Computed values

Ag2Zn2AlGaSe6 (space group No. 1), uniaxial [010] strain of -3%
functional: r²SCAN
calculated band-gap energy: 0.80 eV

TaVIr2O8 (space group No. 71)
functional: LDA+SOC
calculated band-gap energy: 0.00 eV

Mg2B (100) surface (space group No. 12), 10.8 Å thick film
functional: GGA-PBEsol
calculated band-gap energy: 0.00 eV

LiBiS2 (space group No. 15)
functional: DD-RSH-CAM with spin-orbit coupling
calculated band-gap energy: 0.97 eV

HgSiN (space group No. 164)
functional: r²SCAN+rVV10
calculated band-gap energy: 0.00 eV

Ni3PtO2(BO3)2 (space group No. 12)
functional: HSE06
calculated band-gap energy: 3.58 eV

Ga3Nb12SbO36 (space group No. 8), start: r²SCAN
functional: GW (G₀W₀@r²SCAN)
calculated band-gap energy: 3.57 eV

CaYPtSi3 (space group No. 44)
functional: r²SCAN
calculated band-gap energy: 0.00 eV

SrTiO3 (space group Imma)
functional: r²SCAN
calculated band-gap energy: 2.31 eV
lab value: SrTiO3 (cubic perovskite, Pm-3m): band gap = 3.25 eV

BaSr2Sn3O9 (space group No. 5)
functional: HSE06
calculated band-gap energy: 3.17 eV

AcP2O6Cl (space group No. 15)
functional: HSE06
calculated band-gap energy: 5.98 eV

HfS0.222Se1.778 (space group No. 164), random solid solution
functional: HSE06
calculated band-gap energy: 1.22 eV

YCu4Al2 (space group No. 139)
functional: LDA
calculated band-gap energy: 0.00 eV

Mg2Cd3TeS4 (space group No. 119)
functional: DD-r²SCANH with spin-orbit coupling
calculated band-gap energy: 2.29 eV

LaCoRh (space group No. 74), lattice fixed to that of LaIrRh
functional: PBEsol+DMFT
calculated band-gap energy: 0.00 eV

IrSiS (space group No. 4)
functional: HSE06
calculated band-gap energy: 1.63 eV

Pd2PtCd2O8 (space group No. 12), lattice fixed to that of Pd2PtZn2O8
functional: AM05
calculated band-gap energy: 1.27 eV

SrSnSe3 (space group Pnma)
functional: HSE06
calculated band-gap energy: 0.67 eV

Ag3CuAl4 (space group No. 47)
functional: HSE06
calculated band-gap energy: 0.00 eV

KLiZn3O4 (space group No. 8), ε_biax = +0.5% in the (001) plane
functional: HSE06
calculated band-gap energy: 3.33 eV

Ni3AuSn2 (space group No. 194), ε_biax = +0.75% in the (0001) plane
functional: vdW-DF2
calculated band-gap energy: 0.00 eV

Cu10SnGe (space group No. 12), under 6 GPa pressure
functional: HISS
calculated band-gap energy: 0.00 eV

YSc2InN (space group P4/mmm)
functional: GGA-PBEsol
calculated band-gap energy: 0.00 eV

Ga4S4SeTe (space group No. 12), under 3 GPa pressure
functional: HSE06
calculated band-gap energy: 0.00 eV

Mn9Al2Si8O24(OH)8 (space group No. 2)
functional: HSE06
calculated band-gap energy: 4.33 eV

KAuThSe3 (space group No. 63)
functional: HSE06
calculated band-gap energy: 2.39 eV

Ta5Rh (space group No. 65)
functional: r²SCAN
calculated band-gap energy: 0.00 eV

TlNO2 (space group P3121), +2.4% biaxial strain in the (0001) plane, other dimensions held
functional: RS-DDH
calculated band-gap energy: 4.07 eV

ScPd6As (space group No. 123)
functional: r²SCAN
calculated band-gap energy: 0.00 eV

AlVTe2O8 (space group No. 14), using the r2SCAN-rVV10 relaxed structure
functional: DD-r²SCANH with spin-orbit coupling
calculated band-gap energy: 4.70 eV
lab value: band gap = 2.9 eV (UV-vis diffuse reflectance)

ScNb2O6 (space group No. 14)
functional: HSE06
calculated band-gap energy: 0.00 eV

Mg14SiTe16 (space group No. 35)
functional: HSE06
calculated band-gap energy: 2.12 eV